According to r2SCAN+rVV10, CrTl2S3 (space group C2/c) has an enthalpy of formation of -0.57 eV/atom.
According to DFT (r2SCAN), Ta5CN4 (space group R-3m) (at p = 3 GPa) has a density of states within about 0.2 eV of the Fermi energy of 0.339 states/eV per atom.
At the DFT (r2SCAN) level, Al3Ga4InBa2 (space group P-4m2) shows a ⟨V_Bader⟩(Ba) of 26.6 Å3, a ⟨V_Bader⟩(In) of 25.4 Å3, a ⟨V_Bader⟩(Ga) of 26.8 Å3 and a ⟨V_Bader⟩(Al) of 16.6 Å3.
At the DFT (r2SCAN) level, SnAuY2 (space group Amm2) shows a 11 component of the elastic stiffness tensor in Voigt notation of 125 GPa, a 12 component of the elastic stiffness tensor in Voigt notation of 65.6 GPa, a 13 component of the elastic stiffness tensor in Voigt notation of 54.4 GPa, a 22 component of the elastic stiffness tensor in Voigt notation of 108 GPa, a 23 component of the elastic stiffness tensor in Voigt notation of 42.2 GPa and a 33 component of the elastic stiffness tensor in Voigt notation of 150 GPa.
According to MACE-MPA-0 (machine-learned potential), Au2MgCaSi (space group I-4m2) (remark: without LO-TO splitting) has a highest-frequency Γ mode without LO–TO splitting of 259 cm-1.
According to DFT (r2SCAN), Mo2MnO7 (space group C2/c) has a net magnetic moment μ of 0.00 Bohr magnetons per atom.
According to r2SCAN+rVV10 with HSE06 band edges, the iron platinum (100)/dicopper tin trisulfide (010) interface (remark: this method failed a lab check: a barrier's change between two metals on one substrate) has a Schottky barrier to the conduction band of -0.0501 eV and a Schottky barrier to the valence band of 0.653 eV.
According to DFT (r2SCAN), PdCa2Ge3 (space group P6/mmm) has an a-axis resistivity at 300 K of 33 μΩ-cm and a c-axis resistivity at 300 K of 26 μΩ-cm.
According to r2SCAN+rVV10 shifted to the HSE06 gap, C13H9BF2N2S (space group Cc) has a calculated absorption onset energy minus bandgap of 0.00 eV, a photon energy hν at the 10 per micron onset of direct absorption of 2.34 eV, a direct contribution to the absorption coefficient at 589 nm of 0.00 per μm and an ideal solar cell efficiency η (thickness L = 0.5 μm, direct absorption) of 16.2 %.
According to DFT (r2SCAN), NiV (space group Pmma) has a mean atoms-in-molecules (AIM) charge on V of 0.86 e and a mean atoms-in-molecules (AIM) charge on Ni of -0.86 e.
According to hybrid DFT (HSE06), the InNaK2Sb2(0 1 0) surface (space group Cmce) (top layer K, then Sb, from the bulk band edges) has an E_vac − E_CBM of 1.40 eV.
At the r2SCAN+rVV10 level, AlGaMnSe4 (space group I-4) shows an average on-site harmonic force constant for manganese of 105 N/m, an average on-site harmonic force constant for gallium of 157 N/m, an average on-site harmonic force constant for aluminum of 172 N/m and an average on-site harmonic force constant for selenium of 132 N/m.
According to hybrid DFT (HSE06), the (110) surface of Ta4Rh5Sb5 (space group I-4) (ending in Sb over Rh, from the bulk band edges) has a surface IP of 5.05 eV.
According to DFT (r2SCAN), Ir4AgS8 (space group C2/m) has a 46 component of the elastic stiffness tensor in Voigt notation of 14.3 GPa.
At the r2SCAN-L level, Mg4HfTiO8 (space group P-1) (remark: doubtful: it includes the strain energy of another functional's geometry) shows an enthalpy of formation of -3.08 eV/atom.
According to r2SCAN+rVV10, the Hf3GeO8(1 0 0) surface (space group I-42m) has a surface energy γ of 1.94 J/m^2.
At the DFT (r2SCAN) level, GaIrSc2 (space group Fm-3m) shows a C44 of 66.87 GPa, a Poisson's ratio (Hill) of 0.322, a polycrystalline longitudinal elastic wave velocity v_l of 4.892 km s⁻¹, a polycrystalline transverse sound velocity of 2.508 km s⁻¹ and a θ_D from elastic constants of 321.4 K.
In the lab, Mg2Si0.5Sn0.5 (alloy, Fm-3m) shows a Debye temperature of 262 K (polycrystal, calorimetric, Sb-doped; from T3 term counting one oscillator per formula unit, low-temperature heat capacity). At the DFT (r2SCAN) level, Mg4SnSi (space group R-3m) shows a phonon band centre of 195 cm-1, a Θ_D from the first moment of the phonon DOS of 374 K, a largest frequency gap in the phonon band structure of 0 cm-1, an E_ZPE of 36.3 meV/atom and a c_v at 298 K of 0.566 kJ/(kg K).
According to DFT (r2SCAN), a dilute V solute in ZrSi2 (space group Cmcm) (remark: it replaces Zr; with a chemical potential of -1.97 eV for the replaced atom) has a solution enthalpy referenced to the pure solute element of 0.01 eV.
At the r2SCAN+rVV10 level, F-43m BeTe(100) on P212121 BaSiO3(001) shows a work of separation of 1.29 J/m^2, a minimum atom–atom distance between film and substrate of 1.51 Å and an interface dipole of 3.27 eV.
According to HSE06 + spin-orbit coupling, electron transport in CdSbP (space group C2) has a Seebeck coefficient α for a doping density of 1e+18/cm³ at 600 K of -456 μV/K, a Seebeck coefficient α for a doping density of 1e+19/cm³ at 600 K of -266 μV/K and a Seebeck coefficient α for a doping density of 1e+20/cm³ at 600 K of -114 μV/K.
At the DFT (r2SCAN) level, the Cu3Tb3Sb4(1 0 0) surface (space group I-43d) (top layer Cu (out of TbCu), then 2 Sb and, on the other side, top layer Tb (out of TbCu), then 2 Sb) shows an average surface energy of 1.14 J/m^2 and an average tensile surface stress (τ_11 + τ_22)/2 of -0.1 N/m.
According to vdW-DF2, VPd (space group Pm-3m) has a net magnetic moment μ of 1.14 Bohr magnetons per atom.
According to DFT (r2SCAN), Cu2SrSeS (space group Cmcm) has an absolute value of eQV_zz/h at the sulfur nucleus of 14.8 MHz and a maximum sulfur nuclear quadrupole resonance (NQR) frequency of 7.43 MHz.
At the DFT (PBEsol) level, SrLi2O2 (space group P-3m1) shows a volume per atom of 11.8 Å^3/atom.
According to DFT (r2SCAN), Zr9YO20 (space group P1) has a net magnetic moment μ of 0.03 Bohr magnetons per atom.
According to DFT (r2SCAN), In3Au4La (space group R-3m) has a volume per atom of 22.4 Å^3/atom.
According to r2SCAN + spin-orbit coupling, Rb2Cs2OI2 (space group I4/mmm) has a spin splitting of the valence band of 0.00 meV, a spin-splitting coefficient α_VB of 0.00 eV Å, an energy separation of the spin-split conduction bands of 0.00 meV and a spin-splitting parameter α of the conduction band of 0.00 eV Å.
When CrPO4 (Cmcm) is measured, the ordered moment is 2.55 μB (for Cr, give or take 0.1, at 5 K, by neutron diffraction, on a powder). According to hybrid DFT (HSE06), CrPO4 (space group Imma) has a largest absolute integrated magnetization in any Cr atomic sphere of 2.46 Bohr magnetons.
At the DFT (r2SCAN) level, a platinum contact to beryllium telluride (001) shows an interfacial energy per unit area (γ_int) of -0.76 J/m^2.
At the r2SCAN+rVV10 level, Tm2Na3SbTe6 (space group C2/m) shows an effective mass of holes at 5° to the a-axis of 0.55 m₀, an effective hole mass parallel to b of 0.84 m₀ and a hole effective mass at 5° from the normal to the ab plane of 3.1 m₀.
At the r2SCAN+rVV10 with HSE06 band edges level, Ta_Mo in P-phase MoCu2S4 shows an acceptor level (0/-) above E_v of 0.76 eV and an acceptor level (0/-) below E_c of 1.07 eV.